We ran r2SCAN on Cu3AsS4 [P-43m] ((111) plane strained biaxially by +3%, remaining dimensions unchanged) and found that its lowest optical phonon at the zone centre (negative if imaginary) is 78.21 cm⁻¹.
We ran BEEF-vdW on the (010) surface of BaCu2Te2 [Pnma] (4.4 Å thick film) and found that its surface ionization energy is 4.14 eV.
When KGd2CuS4 [Cmcm] is calculated with r2SCAN, the mean Bader charge (K) is 0.83 e, the mean Bader charge (Gd) is 1.91 e, the mean Bader charge (Cu) is 0.45 e and the mean Bader charge (S) is -1.28 e.
We ran r2SCAN+U on the Mn 2p3/2 core level of NiMnF6 [R-3] and found that its binding energy from the valence band top is 643.85 eV.
We ran r2SCAN on BaPd4Si2 [P42/mnm] and found that its shear modulus is 38.5 GPa, its Young's modulus is 104 GPa, its Poisson ratio is 0.35, its density is 8.23 g/cm³, its hydrostatic bulk modulus is 112 GPa and its universal anisotropy index is 1.5.
We ran HSE06 on Na11Zn2O8 [Pmm2] and found that its sizes of the largest moments within atomic spheres (O) is 0.22 μB and its sizes of the largest moments within atomic spheres (Zn) is 0.11 μB.
We ran r2SCAN on Mg2GaGe [P21/m] and found that its volume is 19.7 Å³ per atom.
We ran r2SCAN+U on GdVF6 [Fm-3m] and found that its mean Bader charge (Gd) is 2.39 e, its mean Bader charge (V) is 2.17 e and its mean Bader charge (F) is -0.76 e.
In experiments on LiNbO3 (R3c), the volume is 10.61 Å³/atom (293 K, diffraction). We ran vdW-DF-cx on LiNbO3 [P4mm] and found that its volume is 12.5 Å³ per atom.
We ran HSE06 + spin-orbit coupling on free holes in Si2BP [I-42d] and found that its highest power factor over relaxation time (300 K) is 14 ×10¹⁰ W/(m K² s), its highest power factor over relaxation time (600 K) is 45 ×10¹⁰ W/(m K² s) and its highest power factor over relaxation time (900 K) is 83 ×10¹⁰ W/(m K² s).
We ran r2SCAN on La4Ir6O19 [I23] and found that its magnetic moment is 0.07 μB per atom.
We ran rev-vdW-DF2 on VCo3 [P63/mmc] and found that its magnetic moment is 0.00 μB per atom.
When Mg2Pd3In [P-3m1] is calculated with r2SCAN, the bulk modulus is 116 GPa.
We ran HSE06 on Sn3Si3N8 [Pm] and found that its lattice constant a is 8.184 Å, its lattice constant b is 3.140 Å, its lattice constant c is 8.244 Å, its density is 4.965 g/cm³, its mean distance to the nearest neighbour is 1.808 Å and its β of the conventional cell is 119.3 °.
When RhH2Cl6 [C2/c] is calculated with r2SCAN+rVV10 shifted to the HSE06 gap, the theoretical onset above band gap is 0.02 eV, the onset of direct absorption at 10 per μm is 1.64 eV, the direct absorption at 589 nm is 4.7 per μm and the efficiency of an ideal solar cell 0.5 μm thick by direct absorption is 31.8 %.
When Cs2RbK(TeO3)2 [P-3m1] is calculated with r2SCAN + spin-orbit coupling, the valence spin splitting is 0.00 meV, the valence spin splitting coefficient α is 0.00 eV Å, the conduction spin splitting is 0.00 meV and the conduction spin splitting coefficient α is 0.00 eV Å.
We ran r2SCAN on Pd15Zn4Bi [P4/mmm] and found that its theoretical band gap with spin-orbit coupling is 0.00 eV.
We ran r2SCAN + spin-orbit coupling on Rb2TcBr2Cl4 [I4/mmm] and found that its magnetic anisotropy constant is -0.61 MJ/m³ and its magnetic anisotropy energy is -0.96 meV per magnetic atom.
When the (100) surface of Sr2PdCuGa4 [Amm2] (ending in Ga over SrCu) is calculated with r2SCAN, the work function is 3.73 eV.
When Cu2Zn7Ga2 [C2/m] is calculated with r2SCAN, the wavelength (dip in reflectance) is 670 nm and the reflectance (dip in reflectance) is 76 %.
When Na3La2PuS6 [C2/m] is calculated with r2SCAN+rVV10 shifted to the HSE06 gap, the refractive index at 589 nm (nearly perpendicular to the ab plane) is 2.11, the refractive index at 589 nm (along b) is 2.28 and the refractive index at 589 nm (at 3° from a) is 2.29.
When a LiCl(100) (Fm-3m)/InGaAs2(001) (P-4m2) [zincblende (100)] junction is calculated with r2SCAN+rVV10, the work of separation is 0.259 J/m², the shortest distance across is 2.98 Å and the interface dipole is -0.536 eV.
We ran HSE06 + spin-orbit coupling on electrons in the conduction band of SrSnV2O8 [C2/c] and found that its highest power factor over relaxation time (300 K) is 15 ×10¹⁰ W/(m K² s), its highest power factor over relaxation time (600 K) is 25 ×10¹⁰ W/(m K² s) and its highest power factor over relaxation time (900 K) is 27 ×10¹⁰ W/(m K² s).
When MgTiIrGa [F-43m] (uniaxial strain ∥ [111]: +2%) is calculated with DD-r2SCANH, the theoretical band gap is 1.38 eV.